DFT results

Task: estimate the GGA-PBE result for B19 MoIr [Pmma].
Answer: volume 15.0 Å³/atom
As measured, MoIr (Pmma) has a volume of 14.64 Å³/atom (diffraction).